C19H15BrO3 (P-1, triclinic)
functional: r2SCAN+rVV10
energy above hull (E_hull): 236 meV atom⁻¹
cohesive energy: 5.16 eV atom⁻¹
density: 1.65 g/cm^3

Ce5C6Br3 (C2/m, monoclinic)
functional: r2SCAN
remark: One structure of this formula that might lie lower, Ce5C6Br3 (from the Materials Project, a second form in space group C2/m, with 28 atoms in its primitive cell), went uncalculated, so the energy above the hull may be too low
energy above hull (E_hull): 25 meV atom⁻¹

K2CeCuCl8 (P-1, triclinic)
functional: r2SCAN+rVV10
energy above hull (E_hull): 45 meV atom⁻¹
cohesive energy: 3.65 eV atom⁻¹
density: 2.79 g/cm^3

FeTi2(PO4)3 (R-3c)
functional: r2SCAN+U
energy above hull (E_hull): 12 meV atom⁻¹
density: 3.28 g/cm^3

C15H15F3N4O2 (P-1, triclinic)
functional: r2SCAN+rVV10
energy above hull (E_hull): 266 meV atom⁻¹
cohesive energy: 4.91 eV atom⁻¹
density: 1.56 g/cm^3

CdC2O2N2H6I2 (P-1, triclinic)
functional: r2SCAN+rVV10
energy above hull (E_hull): 87 meV atom⁻¹
cohesive energy: 3.86 eV atom⁻¹
density: 3.37 g/cm^3
SOC-corrected formation energy: -0.596 eV atom⁻¹

AcInPuO6 (P-31c)
functional: r2SCAN
energy above hull (E_hull): 85 meV atom⁻¹
cohesive energy: 5.62 eV atom⁻¹
density: 7.83 g/cm^3
SOC-corrected formation energy: -2.747 eV atom⁻¹

BaGeP2 (I-42d)
functional: r2SCAN+rVV10
energy above hull (E_hull): 59 meV atom⁻¹
cohesive energy: 4.07 eV atom⁻¹
density: 4.42 g/cm^3

Ba2SrBi6Ta6O27 (Immm, orthorhombic)
functional: r2SCAN
energy above hull (E_hull): 19 meV atom⁻¹
cohesive energy: 5.99 eV atom⁻¹
density: 9.08 g/cm^3
SOC-corrected formation energy: -2.494 eV atom⁻¹

K3ErSi2O7 (P63/mcm)
functional: r2SCAN
remark: 4f levels left out
energy above hull (E_hull): 0.0 meV atom⁻¹
density: 3.80 g/cm^3

Zn2TiF8 (C2/m, monoclinic)
functional: r2SCAN
energy above hull (E_hull): 59 meV atom⁻¹
cohesive energy: 4.37 eV atom⁻¹
density: 4.24 g/cm^3

CsMnO2 (C2/c, monoclinic)
functional: r2SCAN+U
energy above hull (E_hull): 59 meV atom⁻¹
density: 3.87 g/cm^3

HgFePuO6 (P-31c, trigonal)
functional: r2SCAN+U
energy above hull (E_hull): 99 meV atom⁻¹
density: 8.30 g/cm^3
SOC-corrected formation energy: -1.773 eV atom⁻¹

SrCaZr2O6 (Cmmm, orthorhombic)
functional: r2SCAN
energy above hull (E_hull): 56 meV atom⁻¹
cohesive energy: 6.77 eV atom⁻¹
density: 4.96 g/cm^3

Ac2CdMnO6 (C2/m, monoclinic)
functional: r2SCAN+U
energy above hull (E_hull): 0.0 meV atom⁻¹
density: 8.84 g/cm^3
SOC-corrected formation energy: -2.790 eV atom⁻¹

Ga2Se3 (P2_1/c, monoclinic)
functional: r2SCAN+rVV10
energy above hull (E_hull): 31 meV atom⁻¹
cohesive energy: 3.50 eV atom⁻¹
density: 4.78 g/cm^3
lab value: Ga2Se3 (phase not stated): cohesive energy = 3.37 eV per atom (heats of formation)

C14H24Cl2N4O10 (P-1, triclinic)
functional: r2SCAN+rVV10
energy above hull (E_hull): 491 meV atom⁻¹
cohesive energy: 4.21 eV atom⁻¹
density: 1.63 g/cm^3

Ca3As2F (C2/c)
functional: r2SCAN
energy above hull (E_hull): 66 meV atom⁻¹
cohesive energy: 4.16 eV atom⁻¹
density: 3.38 g/cm^3

Li4MnRhO6 (C2, monoclinic)
functional: r2SCAN+U
energy above hull (E_hull): 12 meV atom⁻¹
density: 4.53 g/cm^3

Na3AsBr6 (P2_1/c, monoclinic)
functional: r2SCAN+rVV10
energy above hull (E_hull): 43 meV atom⁻¹
cohesive energy: 2.76 eV atom⁻¹
density: 3.81 g/cm^3

Na4Cd3Se5 (Pnma, orthorhombic)
functional: r2SCAN+rVV10
energy above hull (E_hull): 0.0 meV atom⁻¹
cohesive energy: 2.86 eV atom⁻¹
density: 4.59 g/cm^3
lab value: Na4Cd3Se5 (orthorhombic): density = 4.582 g/cm³ (110 K, X-ray density)

NaLiGe2F6 (C2/c, monoclinic)
functional: r2SCAN
energy above hull (E_hull): 102 meV atom⁻¹
cohesive energy: 4.12 eV atom⁻¹
density: 3.05 g/cm^3

NiIn(BO3)2 (P-1, triclinic)
functional: r2SCAN+U
energy above hull (E_hull): 58 meV atom⁻¹
density: 5.14 g/cm^3

K3InV2O8 (P-3m1)
functional: r2SCAN
energy above hull (E_hull): 0.0 meV atom⁻¹
cohesive energy: 5.05 eV atom⁻¹
density: 3.54 g/cm^3